IrRhZnGa (space group F-43m), under biaxial strain of +1.5% in the (110) plane / DFT (PBEsol) / V/N 13.6 Å^3/atom
Heusler ScCu2In (space group Fm-3m) / r2SCAN meta-GGA / V/N 16.1 Å^3/atom [experiment: volume = 16.09 Å³/atom (diffraction)]
Mn4FeGa (space group C2/m) / r2SCAN meta-GGA / V/N 13.3 Å^3/atom
LaMnSbO6 (space group P312) / r2SCAN+U / V/N 13.2 Å^3/atom
magnesium bromide (MgBr2) (space group P-3m1) / vdW-DF-cx / V/N 26.9 Å^3/atom
SrAuGa (space group Imm2) / r2SCAN meta-GGA / V/N 23.9 Å^3/atom
MgHgSe2 (space group I-42d), uniaxial strain ∥ [001]: +2% / TM / V/N 27.5 Å^3/atom
Mg2Ge2Se3Te3 (space group Cm), under biaxial strain of +2% in the (001) plane / rev-vdW-DF2 / V/N 26.9 Å^3/atom